Calculated properties

Q: What does PBEsol+DMFT give for Au6CuPdIn2 (P3m1) (1 + 1 superlattice)?
A: The Sommerfeld coefficient is 7.80 mJ/(mol K²).

Task: estimate the r²SCAN+rVV10 result for amorphous silicon yttrium aluminum boron oxynitride (Y/(Si+Y+Al+B) = 0.26, Al/(Si+Y+Al+B) = 0.24, B/(Si+Y+Al+B) = 0.07, N/(N+O) = 0.2) (remark: a learned potential made the glass).
Answer: phonon contribution to the entropy at 300 K 1.82 k_B per atom and ZPVE 93.3 meV per atom

Task: estimate the r2SCAN result for Y2PdGa7 (P4mm).
Answer: distance to the convex hull 43 meV per atom, cohesive energy 3.80 eV/atom, DOS at the Fermi level 0.22 per eV per atom, unenhanced Sommerfeld coefficient γ 5.2 mJ/(mol K²) and density 6.82 g/cm^3

Task: estimate the r2SCAN result for BaCuAs2 (Cmcm).
Answer: distance to the convex hull 20 meV per atom, cohesive energy 3.66 eV/atom, DOS at the Fermi level 0.28 per eV per atom, unenhanced Sommerfeld coefficient γ 2.64 mJ/(mol K²) and density 6.37 g/cm^3

Task: estimate the r2SCAN result for Rh7Pt4Ga (P-1).
Answer: distance to the convex hull 26 meV per atom, cohesive energy 5.45 eV/atom, DOS at the Fermi level 1.22 per eV per atom, unenhanced Sommerfeld coefficient γ 34.6 mJ/(mol K²), density 15.25 g/cm^3 and energy of formation including the spin-orbit interaction -0.143 eV/atom

Q: What does r2SCAN give for NiPd3P2 (Ibam)?
A: The distance to the convex hull is 79 meV per atom, the cohesive energy is 4.39 eV/atom, the DOS at the Fermi level is 0.53 per eV per atom, the unenhanced Sommerfeld coefficient γ is 7.44 mJ/(mol K²) and the density is 8.65 g/cm^3.

Task: estimate the r2SCAN result for LaMgPt2Si2 (P-3m1).
Answer: distance to the convex hull 27 meV per atom, cohesive energy 5.41 eV/atom, DOS at the Fermi level 0.44 per eV per atom, unenhanced Sommerfeld coefficient γ 6.30 mJ/(mol K²), density 9.00 g/cm^3 and energy of formation including the spin-orbit interaction -1.008 eV/atom

Task: estimate the r2SCAN result for Y6PaO12 (R-3).
Answer: distance to the convex hull 51 meV per atom, cohesive energy 7.20 eV/atom, DOS at the Fermi level 0.56 per eV per atom, unenhanced Sommerfeld coefficient γ 25.1 mJ/(mol K²), density 5.88 g/cm^3 and energy of formation including the spin-orbit interaction -3.776 eV/atom

Q: What does PBEsol+DMFT give for ErTi2Ga4 (I4/mmm)?
A: The Sommerfeld coefficient is 16.534 mJ/(mol K²).

Q: What does r2SCAN give for Ti2NiIr2AgAl2 (P-4m2)?
A: The distance to the convex hull is 104 meV per atom, the cohesive energy is 5.48 eV/atom, the DOS at the Fermi level is 0.52 per eV per atom, the unenhanced Sommerfeld coefficient γ is 9.76 mJ/(mol K²), the density is 10.11 g/cm^3 and the energy of formation including the spin-orbit interaction is -0.683 eV/atom.

Task: estimate the r²SCAN+rVV10 result for Ba2ZnSnS5 (Cmc21).
Answer: S_vib at 50 K 39.6 J/(mol K), S_vib at 100 K 110.7 J/(mol K), S_vib at 200 K 226.8 J/(mol K), S_vib at 298 K 307.8 J/(mol K), S_vib at 600 K 459.0 J/(mol K) and S_vib at 1000 K 572.4 J/(mol K)

Task: estimate the r²SCAN+rVV10 result for La4BiSe2S (Imma).
Answer: distance to the convex hull 54 meV per atom, cohesive energy 5.52 eV/atom, DOS at the Fermi level 0.51 per eV per atom, unenhanced Sommerfeld coefficient γ 9.68 mJ/(mol K²), density 6.72 g/cm^3 and energy of formation including the spin-orbit interaction -2.024 eV/atom

Task: estimate the PET-OMAD-S (machine-learned potential) result for Ca2BiI (R-3m).
Answer: min. optical phonon freq. at Γ (imag. as negative) 44.84 cm⁻¹, directionally averaged linear coefficient of thermal expansion (CTE) at 300 K 25.14 ppm/°C, in-plane (⊥ c) coefficient of linear thermal expansion at 300 K 27.42 ppm/°C, linear thermal expansivity along c at 300 K 20.57 ppm/°C, macroscopic Grüneisen parameter at 300 K 1.593 and molar heat capacity at constant pressure and 300 K 100.80 J/(mol K)

Q: What does r2SCAN give for LaZnAl (C2/m)?
A: The distance to the convex hull is 2 meV per atom, the cohesive energy is 3.48 eV/atom, the DOS at the Fermi level is 0.36 per eV per atom, the unenhanced Sommerfeld coefficient γ is 2.52 mJ/(mol K²) and the density is 5.55 g/cm^3.

Q: What does r2SCAN give for Zr8Co2RhCu (C222)?
A: The distance to the convex hull is 47 meV per atom, the cohesive energy is 5.61 eV/atom, the DOS at the Fermi level is 1.02 per eV per atom, the unenhanced Sommerfeld coefficient γ is 28.8 mJ/(mol K²) and the density is 7.39 g/cm^3.

Q: What does r²SCAN+rVV10 give for amorphous Si0.51Al0.38P0.11O1.86 (remark: a learned potential made the glass)?
A: The phonon contribution to the entropy at 300 K is 1.68 k_B per atom and the ZPVE is 101 meV per atom.

Q: What does r²SCAN+U give for Sr2NiPtO6 (Cm)?
A: The distance to the convex hull is 42 meV per atom, the DOS at the Fermi level is 0.51 per eV per atom, the unenhanced Sommerfeld coefficient γ is 12.1 mJ/(mol K²), the density is 7.13 g/cm^3 and the energy of formation including the spin-orbit interaction is -1.821 eV/atom.

Q: What does PBEsol+DMFT give for ZrCo2P2 (I4/mmm)?
A: The Sommerfeld coefficient is 20.315 mJ/(mol K²).

Task: estimate the r²SCAN+rVV10, harmonic, at constant volume result for ordered NiTe0.5S1.5 (R-3m).
Answer: harmonic phonon specific heat C_ph at 298 K using the r2SCAN functional 66.9 J/(mol K)

Q: What does r2SCAN give for YSc4Rh2 (P21/m)?
A: The distance to the convex hull is 90 meV per atom, the cohesive energy is 4.99 eV/atom, the DOS at the Fermi level is 0.99 per eV per atom, the unenhanced Sommerfeld coefficient γ is 16.31 mJ/(mol K²) and the density is 5.14 g/cm^3.

Q: What does r²SCAN+rVV10 give for Y5BiTe4 (I4/mmm)?
A: The distance to the convex hull is 24 meV per atom, the cohesive energy is 4.90 eV/atom, the DOS at the Fermi level is 0.54 per eV per atom, the unenhanced Sommerfeld coefficient γ is 12.8 mJ/(mol K²), the density is 6.58 g/cm^3 and the energy of formation including the spin-orbit interaction is -1.459 eV/atom.

Task: estimate the PBEsol+DMFT result for LaNiO3 (Imma) (+2.25% shear strain between [010] and [001]).
Answer: Sommerfeld coefficient 8.845 mJ/(mol K²)
In the lab, LaNiO3 (R-3c) shows a Sommerfeld coefficient of 11.7 mJ/(mol K²) (on a single crystal).

Q: What does r2SCAN give for Zr3SnN2 (P63/mmc)?
A: The distance to the convex hull is 42 meV per atom, the cohesive energy is 6.44 eV/atom, the DOS at the Fermi level is 0.29 per eV per atom, the unenhanced Sommerfeld coefficient γ is 4.08 mJ/(mol K²), the density is 7.54 g/cm^3 and the energy of formation including the spin-orbit interaction is -1.458 eV/atom.

Task: estimate the r2SCAN result for Sr2Pd3Zn (P63/mmc).
Answer: distance to the convex hull 31 meV per atom, cohesive energy 3.51 eV/atom, DOS at the Fermi level 0.39 per eV per atom, unenhanced Sommerfeld coefficient γ 5.46 mJ/(mol K²) and density 7.58 g/cm^3